First-principles data

Task: estimate the rVV10 result for monoclinic C5FeO5 (space group C2/c, #15).
Answer: atomic volume 15.2 Å^3/atom
In the lab, C5FeO5 (C2/c) shows a volume of 16.01 Å³/atom (diffraction).

Task: estimate the r2SCAN result for monoclinic La5Rh2Au5 (space group C2/m, #12).
Answer: spectral width of the indefinite-permittivity range 0.00 eV and average interband ε₂ between 800 and 2500 nm 36

Q: What does r²SCAN + spin-orbit coupling give for holes in LaBiO4 (space group P21/c) (remark: The undoped crystal's own electrons and holes change the coefficient by 10 μV/K or more up to 10¹⁸ per cm³ at 900 K, and the second set's often at heavier doping and lower temperature too. Those values hang on the gap, and on giving electrons and holes the same relaxation time. r2SCAN usually makes a gap too narrow. HSE06 gives these bands a gap of 2.23 eV)?
A: The Seebeck coefficient at 600 K and a carrier concentration of 1e+18 cm⁻³ is 758 μV K⁻¹, the Seebeck coefficient at 600 K and a carrier concentration of 1e+19 cm⁻³ is 560 μV K⁻¹, the Seebeck coefficient at 600 K and a carrier concentration of 1e+20 cm⁻³ is 362 μV K⁻¹ and the Seebeck coefficient at 600 K and a carrier concentration of 1e+21 cm⁻³ is 172 μV K⁻¹.

Q: What does PET-OMat-S (machine-learned potential) give for rhombohedral Al5N2P2Sb (space group R3m, #160) (+0.75% axial strain in the [11-20] direction)?
A: The atomic volume is 17.6 Å^3/atom.

Task: estimate the BEEF-vdW result for monoclinic Ta2Nb4CN2 (space group C2, #5).
Answer: N(E) within ~0.2 eV of EF 0.329 states/eV per atom

Task: estimate the HSEsol result for the (100) surface plane of monoclinic MgCu5 (space group C2/m, #12) (11.6 Å slab).
Answer: calculated bandgap energy 0.00 eV

Task: estimate the HSE06 result for tetragonal SrCaO2 (space group P-4m2, #115).
Answer: calculated bandgap energy 3.91 eV

Task: estimate the r2SCAN result for triclinic Ba6Nb2O11 (space group P1, #1).
Answer: per-atom electron population of the occupied Ba(5p) states 5.9, DOS-weighted average of E − E_VBM over occupied Ba 5p states -10.73 eV, per-atom electron population of the occupied Nb(4d) states 2.6, DOS-weighted average of E − E_VBM over occupied Nb 4d states -3.00 eV, per-atom electron population of the occupied O(2p) states 5.2 and DOS-weighted average of E − E_VBM over occupied O 2p states -1.55 eV

Q: What does r2SCAN give for rhombohedral Zr3C2Cl2 (space group R-3m, #166)?
A: The bandwidth of hyperbolic dispersion is 0.94 eV, the CIELAB chroma C*ab is 11, the lightness in CIE L*a*b* colour space is 61, the CIE a* is 7, the b* value is 9 and the minimum plasma energy over polarizations is 0.35 eV.

Q: What does PBEsol give for tetragonal Mg2SeTe (space group P4/mmm, #123)?
A: The atomic volume is 23.1 Å^3/atom.

Q: What does r2SCAN give for hexagonal Sc4P3Te (space group P63/mmc, #194)?
A: The Vzz at the Te nucleus is 5.41 ×10²¹ V/m² and the asymmetry parameter η of the Te EFG tensor is 0.00.

Q: What does HSE06 + spin-orbit coupling give for conduction electrons in monoclinic BaAlNbO5 (space group C2/c, #15)?
A: The Seebeck coefficient at 600 K and a carrier concentration of 1e+18 cm⁻³ is -773 μV K⁻¹, the Seebeck coefficient at 600 K and a carrier concentration of 1e+19 cm⁻³ is -574 μV K⁻¹, the Seebeck coefficient at 600 K and a carrier concentration of 1e+20 cm⁻³ is -376 μV K⁻¹ and the Seebeck coefficient at 600 K and a carrier concentration of 1e+21 cm⁻³ is -180 μV K⁻¹.

Q: What does r2SCAN give for tetragonal Sc2FePtC (space group P4/mmm, #123)?
A: The N(EF) is 0.60 per eV per atom.

Task: estimate the HSE06 result for monoclinic K2NaUBr8 (space group P2/m, #10).
Answer: size of the largest magnetic moment inside any uranium atomic sphere 1.17 μ_B

Q: What does HSE06 give for rhombohedral La4Ti2ReO12 (space group R-3, #148)?
A: The atomic volume is 12.4 Å^3/atom.

Task: estimate the r2SCAN result for anhydrite (CaSO4) (space group Cmcm) (at 600 K).
Answer: third- to second-order force ratio F3/F2 in percent at classical thermal displacements 18

Q: What does r2SCAN give for NaRuF6 (space group R-3) (-1% biaxial strain in the (0001) plane)?
A: The εzz (z normal to the (0001) plane) is 0.752 %.

Task: estimate the r2SCAN result for CaCuScTe2S (space group Cmcm).
Answer: C11 111 GPa, C12 30.6 GPa, C13 28.0 GPa, C22 93.2 GPa, C23 33.2 GPa and C33 108 GPa

Task: estimate the r²SCAN with HSE06 band edges result for 6H-SiC (0001) contacted by Hf2Si (remark: this method failed its lab check).
Answer: Schottky barrier Φn 1.10 eV and Schottky barrier Φp 1.81 eV

Q: What does PET-OMat-S (machine-learned potential) give for the (111) surface plane of cubic Ca8Rh (space group Fm-3m, #225) (6.4 Å slab)?
A: The surface energy σ is 0.30 J/m2.

Q: What does r2SCAN give for rhombohedral Ca4N2ClF (space group R-3m, #166)?
A: The mh* (ab plane) is 4.2 mₑ and the hole effective mass along c is 38 mₑ.

Q: What does r²SCAN+rVV10 give for orthorhombic Ca4InN (space group Cmcm, #63) (remark: elastically unstable)?
A: The theoretical density is 3.04 g/cm3.

Task: estimate the PBE result for alpha-tin monoxide (space group P4/nmm, #129).
Answer: calculated bandgap energy 0.50 eV
Measurements on SnO (P4/nmm) find a band gap of 0.7 eV (indirect, approximate).

Q: What does r2SCAN give for tetragonal LaPuPd2As2O2 (space group P4mm, #99)?
A: The minimum plutonium–oxygen bond distance d_min is 2.37 Å, the minimum lanthanum–oxygen bond distance d_min is 2.39 Å and the minimum palladium–arsenic bond distance d_min is 2.49 Å.

Task: estimate the r2SCAN result for triclinic ZnInF4 (space group P1, #1).
Answer: energy above hull (E_hull) 54 meV per atom, E_coh 3.72 eV/atom and theoretical density 5.70 g/cm3

Q: What does r²SCAN+U give for rhombohedral iron iodine boracite (Fe3B7O13I) (space group R3c, #161)?
A: The calculated bandgap energy is 3.40 eV.

Q: What does r2SCAN give for trigonal Co25Si9 (space group P-3, #147)?
A: The N(EF) is 0.78 per eV per atom.

Q: What does r2SCAN give for amorphous GaYO3 on 4H-SiC (remark: a learned potential made the glass)?
A: The gate insulator density ρ_ins is 4.96 g/cm3 and the relative permittivity of the insulating film at optical frequencies is 3.52.

Q: What does AM05 give for Zn2SnTe2Se2 (space group P2)?
A: The formation energy per atom is -0.31 eV/atom.

Task: estimate the r2SCAN result for rhombohedral Ba2Sn7 (space group R-3m, #166).
Answer: plasma frequency ωp 3.42 eV, Fermi velocity vF (rms) 5.23 ×10⁵ m/s, bulk resistivity × electron mean free path 24.6 ×10⁻¹⁶ Ω m², lowest free-carrier plasma energy 3.02 eV, largest principal value of ωp 4.11 eV and ρ × λ (best axis) 18.9 ×10⁻¹⁶ Ω m²

Task: estimate the r2SCAN result for tetragonal MgCuP (space group P4/nmm, #129).
Answer: lattice parameter a 3.823 Å, c 6.124 Å, theoretical density 4.410 g/cm3 and mean nearest-neighbour (NN) spacing 2.483 Å

Q: What does r2SCAN give for orthorhombic Ti2PdPt (space group Cmmm, #65)?
A: The Vzz at the Ti nucleus is 1.54 ×10²¹ V/m², the asymmetry parameter η of the Ti EFG tensor is 0.57, the absolute value of the nuclear quadrupole coupling constant of titanium is 9.19 MHz, the highest NQR transition frequency for Ti is 1.90 MHz and the Vzz at the Pd nucleus is -1.16 ×10²¹ V/m².